DFT results

Calculations on CsAuSiS3 (C2/m) with r2SCAN + spin-orbit coupling yield a valence-band spin splitting of 0.00 meV, a valence-band spin-splitting strength αv of 0.00 eV Å, a conduction-band spin splitting of 0.00 meV and a conduction band spin splitting parameter αc of 0.00 eV Å. With DFT (r2SCAN), we obtain for Li₂Cu₉NiGa₄S₁₆ (P4̄2m) a mass density of 4.11 g/cm^3, a decomposition energy ΔEd (compound minus competing phases) of 28 meV per atom, a cohesive energy of the solid of 3.79 eV per atom and a total density of states (TDOS) at EF of 0.48 per eV per atom. With DFT (r2SCAN), we obtain for InMoF₆ (R3̄) (remark: the magnetic order is undecided) a magnetic moment per atom of 0.38 μ_B/atom. With DFT-PBEsol, we obtain for ordered Hf₀.₅Zr₀.₅PtGa₂ (Amm2) (at 16 GPa) (remark: without LO-TO splitting) a highest phonon wavenumber at q = 0 (without LO–TO splitting) of 291 cm^-1. Measurements on unstrained CdSiP2 (chalcopyrite, I-42d) find a smallest direct gap of 2.71 eV (90 K, thermoreflectance). Calculations on CdSiP₂ (I4̄2d) (ε_[100] = +0.5%, uniaxial) with DD-PBE0 yield a calculated lowest direct bandgap of 1.885 eV. With PET-OMat-S (machine-learned potential), we obtain for YPt₂Pb (P6₃/mmc) a heat of formation of -0.79 eV per atom. In experiments on Sr3In2P4 (Pnnm), the density is 4.28 g/cm³ (orthorhombic, X-ray density). Calculations on Sr₃In₂P₄ (Pnnm) with r2SCAN+rVV10 yield a mass density of 4.27 g/cm^3, a decomposition energy ΔEd (compound minus competing phases) of -12 meV per atom and a cohesive energy of the solid of 3.84 eV per atom. Calculations on GdScH2Cl4 (P-6m2) with r2SCAN+rVV10 yield a magnetic moment per atom of 0.00 μ_B/atom. Calculations on CaO₂ (Pna2₁) with hybrid DFT (HSE06) yield a calculated energy gap of 5.83 eV. Calculations on MnNi₆Zn (P4/mmm) with optB88-vdW yield an electronic density of states near the Fermi level (within about 0.4 eV) of 1.148 states/eV per atom, a spin polarization P close to the Fermi level of -8.39 % and a largest single-site spin moment (m_max) of 3.084 μ_B. Measurements on unstrained BaMg2Si2O7 (C2/c) find a volume of 13.19 Å³/atom (diffraction). Calculations on BaMg₂Si₂O₇ (C2/c) (ε_[100] = -1%, uniaxial) with DFT (r2SCAN) yield a mean atomic volume of 13.1 A^3/atom. With DFT (r2SCAN), we obtain for Zr₄AuC₂As (P6̄m2) a ⟨q_Bader⟩(Zr) of 1.78 e, a ⟨q_Bader⟩(Au) of -1.38 e, a ⟨q_Bader⟩(C) of -2.16 e and a ⟨q_Bader⟩(As) of -1.42 e. Calculations on C₆H₆NO₆P (P2₁) with r2SCAN+rVV10 yield an elastic constant C44 of 10.6 GPa, an elastic constant C55 of 9.9 GPa, an elastic constant C66 of 5.8 GPa, an elastic constant C15 of -4.3 GPa, an elastic constant C25 of 0.7 GPa and an elastic constant C35 of 0.0 GPa. With DFT (r2SCAN), we obtain for Sc₂GaSn (P2₁/m) a ⟨q_Bader⟩(Sc) of 1.47 e, a ⟨q_Bader⟩(Ga) of -1.42 e and a ⟨q_Bader⟩(Sn) of -1.52 e. In the lab, Zr2Ga (C16, I4/mcm) shows a band gap of 0 eV (a metal, no gap). With hybrid DFT (HSE06), we obtain for Zr₂Ga (I4/mmm) a calculated energy gap of 0.00 eV. Experiment gives K3Bi (P63/mmc) a formation enthalpy of -226.5 kJ/mol. Experiment gives K3Bi (hexagonal, P63/mmc) a density of 2.98 g/cm³ (calculated (X-ray) density). Calculations on hexagonal K₃Bi (P6₃cm) with r2SCAN+rVV10 yield a hull distance of 0.0 meV per atom, a cohesive energy of the solid of 1.84 eV per atom, a mass density of 3.08 g/cm^3 and a SOC-corrected formation energy of -0.500 eV per atom. Calculations on the neutral V_O defect in AuCoO₂ (R3̄m) (supercell size: 28 atoms) with hybrid DFT (HSE06) yield a calculated largest spacing between adjacent energy levels near the Fermi level of 1.617 eV and a calculated E_gap (HOMO-LUMO) of 1.617 eV. Calculations on Ba2CaMg3 (P4/mmm) with DFT (r2SCAN) yield a partial DOS of Ba 5d states at EF per eV and Ba atom of 1.08 and a partial DOS of Ca 3d states at EF per eV and Ca atom of 0.72. Calculations on BaZn₂F₆ (C2/m) with DFT (r2SCAN) yield an elastic constant C46 of 4.5 GPa. With SevenNet-l3i5+D3(BJ) (machine-learned potential), we obtain for Hf₂ZrS₄Se₂ (P3m1) a heat of formation of -1.56 eV per atom. With r2SCAN+rVV10 shifted to the HSE06 gap, we obtain for ordered HfSe₁.₅S₀.₅ (Pmn2₁) a calculated excess of the optical onset over the energy gap of 0.91 eV, a threshold energy for direct absorption of 10 per micrometer of 2.33 eV, a direct contribution to the absorption coefficient at 589 nm of 0.44 per μm and an ideal solar cell efficiency for a 0.5 μm thick absorber with direct absorption only of 15.5 %. Calculations on K₃AgS₂ (R3̄c) with r2SCAN+rVV10 yield a K/G of 2.47, a longitudinal sound velocity of 3.71 km s⁻¹, a transverse elastic wave velocity vt of 1.90 km s⁻¹, an average elastic wave velocity vm of 2.13 km s⁻¹, a TD of 202 K and a minimal lattice thermal conductivity (k_min) of 0.42 W m⁻¹ K⁻¹. In experiments on AgPdF6 (P-1), the volume is 13.19 Å³/atom (diffraction). With DFT (r2SCAN), we obtain for AgPdF₆ (Cc) a mean atomic volume of 13.1 A^3/atom. With DFT (r2SCAN), we obtain for Cu2Au8Ge (Immm) an absorption cross section per unit volume of a small sphere in water from 400 to 700 nm of 21 μm²/μm³ and an absorption cross section per unit volume of a small sphere in water from 700 to 1350 nm of 3.1 μm²/μm³. With hybrid DFT (HSE06), we obtain for RbK2CdF5 (Immm) a calculated smallest direct gap of 6.48 eV and a bandgap calculated with spin–orbit coupling (SOC) of 6.21 eV. With r2SCAN+rVV10, we obtain for Na₂HfCl₆ (R3̄) (for T = 300 K) a cubic anharmonic force as a percentage of the harmonic force at classical thermal displacements of 23, a 100 × τ_4ph⁻¹/τ_total⁻¹ for heat-carrying modes of 21 and a percent of lattice heat conduction due to interband phonon tunneling of 19. With DFT-PBEsol, we obtain for Sr₃InPO₃ (P6₃/mmc) (remark: without LO-TO splitting) a highest phonon wavenumber at q = 0 (without LO–TO splitting) of 739 cm^-1. With MACE-MPA-0 (machine-learned potential), we obtain for Eu₂FeH₆ (Fm3̄m) ((001) biaxial strain, ε = +0.5%) a strain-induced change in total energy of 0.228 meV per atom and a ⟨σ∥⟩ (tension positive) of 0.688 GPa. With DFT (r2SCAN), we obtain for Ba₃Bi₂O₇ (I4/mmm) a shortest Bi–O distance of 2.19 Å and a shortest Ba–O distance of 2.54 Å. Calculations on CdI2-type CoBr₂ (for T = 300 K) with r2SCAN+U+rVV10 yield a frequency at 50% cumulative lattice thermal conductivity for 100 nm grains of 65 cm^-1 and a frequency at 90% cumulative lattice thermal conductivity for 100 nm grains of 119 cm^-1. With rVV10, we obtain for Ca₃Ni₂O₅ (Immm) an electronic density of states near the Fermi level (within about 0.2 eV) of 0.389 states/eV per atom, a spin polarization P close to the Fermi level of -45.39 % and a largest single-site spin moment (m_max) of 0.234 μ_B. With DFT (r2SCAN), we obtain for ordered Ba₀.₅Ca₀.₅AuAl (P3̄m1) a real part of the dielectric constant at a wavelength of 633 nm of -11 and an imaginary part of the dielectric constant at a wavelength of 633 nm of 19.